Computed values

* amorphous 45BaO·55TeO₂: r2SCAN+rVV10 (remark: a learned potential made the glass) vibrational entropy at 300 K 3.51 k_B per atom, zero-point energy 53.1 meV/atom
* CaBi(BO₃)₂ (R3̄, no. 148): DFT (r2SCAN) vibrational entropy (50 K) 13 J/(mol K), vibrational entropy (100 K) 50 J/(mol K), vibrational entropy (200 K) 124 J/(mol K), vibrational entropy (298 K) 184 J/(mol K), vibrational entropy (600 K) 319 J/(mol K), vibrational entropy (1000 K) 435 J/(mol K)
* Ti₃Ga₅ (Pmmm, no. 47): PBEsol+DMFT electronic heat capacity coefficient γ 11.576 mJ/(mol K²)
* Au₃In with antimony occupying 1 out of 6 indium sites: DFT (r2SCAN) volume change on forming from the elements -6.86 %, heat of formation -0.1008 eV/atom, energy above competing phases 0.0219 eV/atom
* rutile HfO₂: first-order quasi-harmonic phonons in HSE06 (with r2SCAN's k-mesh correction) mean linear thermal expansion at 300 K by HSE06 2.9 10⁻⁶/K, mean linear thermal expansion from 300 to 1000 K by HSE06 3.9 10⁻⁶/K, mean Grüneisen parameter at 300 K by HSE06 0.75, thermal pressure coefficient at 300 K by HSE06 1.89 MPa/K, Reuss bulk modulus at 300 K by HSE06 217.7 GPa, heat capacity at constant pressure at 300 K by HSE06 57.9 J/(mol K); vs observed: HfO2 (PbCl2 type, Pnma): bulk modulus = 340 GPa; HfO2 (phase not stated): linear thermal expansion coefficient = 5.8 10⁻⁶/K (293 to 1273 K), heat capacity = 60.3 J/(mol K) (298 K)
* ScMgSn₂ (P4/mmm, no. 123): DFT (r2SCAN) energy above hull 62 meV/atom, cohesive energy 3.45 eV/atom, states at Fermi level 0.54 per eV per atom, unenhanced Sommerfeld coefficient 5.08 mJ/(mol K²), density 5.61 g/cm³, formation energy with spin-orbit coupling -0.387 eV/atom
* amorphous Si₅₀S₅₀: r2SCAN+rVV10 (remark: a learned potential made the glass) vibrational entropy at 300 K 2.89 k_B per atom, zero-point energy 55.9 meV/atom
* SrCu2Si2 (Fmmm): PET-OMAD-S (machine-learned potential) mean linear thermal expansion coefficient at 300 K 14.87 10⁻⁶/K, mean Grüneisen parameter at 300 K 1.692, heat capacity at constant pressure at 300 K 117.30 J/(mol K), entropy at 298.15 K 150.65 J/(mol K)
* BSF₇ (R3, no. 146): a learned potential, harmonic, on a structure that the potential relaxed and DFT didn't ratio of the lowest phonon gap's upper edge to its lower (1 if there is no gap) by a learned potential 1.79, zero-point energy by a learned potential 81.2 meV per atom, vibrational entropy at 298 K by a learned potential 220.5 J/(mol K)
* Pd₅PtIn₂ (Pbam, no. 55): DFT (r2SCAN) energy above hull 23 meV/atom, cohesive energy 4.34 eV/atom, states at Fermi level 0.75 per eV per atom, unenhanced Sommerfeld coefficient 14.16 mJ/(mol K²), density 12.4 g/cm³, formation energy with spin-orbit coupling -0.461 eV/atom
* Cd₂OS (I4̄2d, no. 122): DFT (r2SCAN) isochoric heat capacity (50 K) 31.6 J/(mol K), isochoric heat capacity (100 K) 54.0 J/(mol K), isochoric heat capacity (200 K) 79.2 J/(mol K), isochoric heat capacity (298 K) 88.8 J/(mol K), isochoric heat capacity (600 K) 96.8 J/(mol K), isochoric heat capacity (1000 K) 98.8 J/(mol K)
* TaNb₄S₈ (P6₃/mmc, no. 194): DFT (r2SCAN) energy above hull 14 meV/atom, cohesive energy 5.71 eV/atom, states at Fermi level 0.26 per eV per atom, unenhanced Sommerfeld coefficient 7.9 mJ/(mol K²), density 5.57 g/cm³, formation energy with spin-orbit coupling -1.297 eV/atom
* Ru₂GaGe (P4/mmm, no. 123): DFT (r2SCAN) energy above hull 8 meV/atom, cohesive energy 5.12 eV/atom, states at Fermi level 0.47 per eV per atom, unenhanced Sommerfeld coefficient 4.40 mJ/(mol K²), density 10.6 g/cm³
* Ba₃Mg₂Ga₂ (Pbcm, no. 57): DFT (r2SCAN) energy above hull 52 meV/atom, cohesive energy 2.45 eV/atom, states at Fermi level 0.37 per eV per atom, unenhanced Sommerfeld coefficient 6.16 mJ/(mol K²), density 4.16 g/cm³
* CaO₂ (C2/c, no. 15): DFT (r2SCAN) isochoric heat capacity (50 K) 5.4 J/(mol K), isochoric heat capacity (100 K) 24.3 J/(mol K), isochoric heat capacity (200 K) 49.5 J/(mol K), isochoric heat capacity (298 K) 59.7 J/(mol K), isochoric heat capacity (600 K) 69.9 J/(mol K), isochoric heat capacity (1000 K) 72.9 J/(mol K)
* MnGa₂Al₆ (P6̄2m, no. 189), -2% uniaxial strain parallel to [0001]: PBEsol+DMFT electronic heat capacity coefficient γ 7.560 mJ/(mol K²)
* LuNiAl₂ (Cmcm, no. 63): PBEsol+DMFT electronic heat capacity coefficient γ 4.064 mJ/(mol K²)
* AlIrF₆ (R3̄, no. 148): DFT (r2SCAN) isochoric heat capacity (50 K) 20.0 J/(mol K), isochoric heat capacity (100 K) 60.0 J/(mol K), isochoric heat capacity (200 K) 121.6 J/(mol K), isochoric heat capacity (298 K) 153.6 J/(mol K), isochoric heat capacity (600 K) 185.6 J/(mol K), isochoric heat capacity (1000 K) 194.4 J/(mol K)
* Ba₃Ag₂Zn (P4/mmm, no. 123): DFT (r2SCAN) energy above hull 41 meV/atom, cohesive energy 2.42 eV/atom, states at Fermi level 0.92 per eV per atom, unenhanced Sommerfeld coefficient 12.96 mJ/(mol K²), density 5.63 g/cm³
* Ni₂CuAl (I4/mmm, no. 139): DFT (r2SCAN) energy above hull 8 meV/atom, cohesive energy 4.58 eV/atom, states at Fermi level 0.29 per eV per atom, unenhanced Sommerfeld coefficient 2.76 mJ/(mol K²), density 7.67 g/cm³
* ThPb₃ (Pm3̄m, no. 221): DFT (r2SCAN) vibrational entropy (50 K) 60.0 J/(mol K), vibrational entropy (100 K) 118.8 J/(mol K), vibrational entropy (200 K) 184.8 J/(mol K), vibrational entropy (298 K) 224.4 J/(mol K), vibrational entropy (600 K) 293.6 J/(mol K), vibrational entropy (1000 K) 344.4 J/(mol K)
* LaRuGa (Pnma, no. 62): DFT (r2SCAN) energy above hull 44 meV/atom, cohesive energy 4.91 eV/atom, states at Fermi level 0.65 per eV per atom, unenhanced Sommerfeld coefficient 4.56 mJ/(mol K²), density 8.32 g/cm³
* BaZn₂Al₂ (I4/mmm, no. 139): DFT (r2SCAN) isochoric heat capacity (50 K) 43.0 J/(mol K), isochoric heat capacity (100 K) 86.0 J/(mol K), isochoric heat capacity (200 K) 112.5 J/(mol K), isochoric heat capacity (298 K) 119.0 J/(mol K), isochoric heat capacity (600 K) 123.0 J/(mol K), isochoric heat capacity (1000 K) 124.0 J/(mol K)
* Fe₂CoB₂ (Immm, no. 71): PBEsol+DMFT electronic heat capacity coefficient γ 43.565 mJ/(mol K²)
* Co₉NiIr₂ (P6̄2m, no. 189): PBEsol+DMFT electronic heat capacity coefficient γ 165.5 mJ/(mol K²)
* CaPd₆Bi₂ (P3̄m1, no. 164): DFT (r2SCAN) energy above hull 59 meV/atom, cohesive energy 3.84 eV/atom, states at Fermi level 0.49 per eV per atom, unenhanced Sommerfeld coefficient 10.35 mJ/(mol K²), density 10.72 g/cm³, formation energy with spin-orbit coupling -0.322 eV/atom
* Sc4RhCu3 (Pmmm): DFT (r2SCAN) energy above hull 8 meV/atom, cohesive energy 4.62 eV/atom, states at Fermi level 0.69 per eV per atom, unenhanced Sommerfeld coefficient 13.04 mJ/(mol K²), density 5.83 g/cm³
* Sc6NiTe2 (P-62m): DFT (r2SCAN) energy above hull 0.0 meV/atom, cohesive energy 4.45 eV/atom, states at Fermi level 1.08 per eV per atom, unenhanced Sommerfeld coefficient 22.95 mJ/(mol K²), density 4.97 g/cm³, formation energy with spin-orbit coupling -0.738 eV/atom; vs observed: Sommerfeld coefficient = 60.03 mJ/(mol K²) (from 1.9 to 3 K, from the heat capacity, on a polycrystal)
* Nb₆VNi (I4/mmm, no. 139): DFT (r2SCAN) energy above hull 100 meV/atom, cohesive energy 5.97 eV/atom, states at Fermi level 0.89 per eV per atom, unenhanced Sommerfeld coefficient 16.80 mJ/(mol K²), density 8.34 g/cm³
* Te2O5 (P21): DFT (r2SCAN) isochoric heat capacity (50 K) 19.6 J/(mol K), isochoric heat capacity (100 K) 52.5 J/(mol K), isochoric heat capacity (200 K) 100.8 J/(mol K), isochoric heat capacity (298 K) 128.8 J/(mol K), isochoric heat capacity (600 K) 159.6 J/(mol K), isochoric heat capacity (1000 K) 168.7 J/(mol K)
* La2Pt7Ga12 (P-6): DFT (r2SCAN) energy above hull 29 meV/atom, cohesive energy 4.70 eV/atom, states at Fermi level 0.23 per eV per atom, unenhanced Sommerfeld coefficient 11.3 mJ/(mol K²), density 11.26 g/cm³, formation energy with spin-orbit coupling -0.796 eV/atom
* rhombohedral perovskite LaCuO₃: PBEsol+DMFT electronic heat capacity coefficient γ 3.680 mJ/(mol K²)